## Ba₂O₆TiZr [Fm3̄m, No. 225]
PBEsol results
static dielectric constant ε0: 102

## Li₂MgZn [Fm3̄m, No. 225]
r2SCAN results
formation energy: -0.1 eV/atom

## Se₄VW [P6̄m2, No. 187], niobium replacing tungsten, 1 out of 4
PBE+D3(BJ) results
DOS near EF (about ±0.4 eV): 0.416 states/eV per atom
spin polarization ratio near the Fermi energy: -17.07 %
total magnetization of the cell: 3.408 μB
largest local spin magnetic moment μ_spin: 0.864 μB

## N₄NaTi₃ [R3̄m, No. 166]
r2SCAN results
D_calc: 4.45 g/cm3
E_hull (compound itself excluded from the hull): -40 meV atom⁻¹
DOS(EF): 0.29 per eV per atom

## ILi [Cmcm, No. 63]
PBEsol results
cell volume per atom: 30 Å³/atom
experimental value: ILi (Fm-3m): volume 27.00 Å³/atom (diffraction)

## hexagonal Gd₂O₃
r2SCAN results
cell volume per atom: 14 Å³/atom
experimental value: Gd2O3 (Ia-3): volume 15.70 Å³/atom (diffraction)

## Nb₂NiSe₆ [P3̄m1, No. 164]
r²SCAN+rVV10 results
cell volume per atom: 21 Å³/atom

## AuGdInPd [R3̄m, No. 166]
r2SCAN results
formation energy: -0.8 eV/atom

## Ag₂AlSc [Fm3̄m, No. 225]
PBEsol results
cell volume per atom: 17 Å³/atom
experimental value: volume 17.68 Å³/atom (diffraction)

## CdS₄SiSr [Ama2, No. 40]
a hybrid's calculation of manganese's light (HSE06 ΔSCF on r²SCAN+U's structure, scaled to measurement) results
Mn²⁺ photoluminescence (PL) energy: 1.92 eV

## MgAgGa [Pnma]
r2SCAN results
cell volume per atom: 18 Å³/atom

## Pb₃SeSn₂Te₄ [I4mm, No. 107], (100)-oriented surface, 4.5 Å thick film
PBE results
CBM depth below vacuum: 3.6 eV

## O₈Pb₄RaW [P4̄n2, No. 118]
r2SCAN results
formation energy: -1.9 eV/atom

## CoNbP₂ [Pnma, No. 62]
r2SCAN results
formation energy: -0.8 eV/atom

## Ba₃Cu₄La₂O₁₀ [I4mm, No. 107]
r2SCAN results
formation energy: -2.2 eV/atom

## SbSiZr [P4/nmm, No. 129]
r²SCAN+rVV10 results
net spin moment: 0.0 μB/atom